Ni13Pt8Si2B6 [Fm-3m]
functional: DFT (r2SCAN)
formation energy per atom: -0.30 eV per atom

CsGdHgSe3 [No. 63]
functional: HSE06, corrected for spin-orbit coupling
formation energy per atom: -1.42 eV per atom

Sm3Pt7Sb4 [C2/m]
functional: DFT (r2SCAN)
formation energy per atom: -0.97 eV per atom

MgZrZn3 [No. 63]
functional: DFT (r2SCAN)
formation energy per atom: -0.24 eV per atom

RbNbOBr2Cl2 [No. 5]
functional: r²SCAN+rVV10
formation energy per atom: -1.91 eV per atom

CaZrCu2 [P4/mmm]
functional: SevenNet-l3i5 (machine-learned potential)
formation energy per atom: -0.05 eV per atom

Rb3TaTe3Se [R3m]
functional: r²SCAN+rVV10
formation energy per atom: -1.04 eV per atom

Y2TeS2 [Immm]
functional: r²SCAN+rVV10
formation energy per atom: -2.17 eV per atom

KZnTiSe3 [No. 11]
functional: r²SCAN+rVV10
formation energy per atom: -1.22 eV per atom

BaCu5ZnP2 [No. 123]
functional: DFT (r2SCAN)
formation energy per atom: -0.43 eV per atom

CuTlSe2 [I-42d]
functional: DFT-PBEsol
formation energy per atom: -0.20 eV per atom
experiment: formation enthalpy -97.22 kJ/mol (298 K, EMF with liquid electrolyte)

Ta4MnRu [Pmmn]
functional: PET-OMat-S (machine-learned potential)
formation energy per atom: -0.22 eV per atom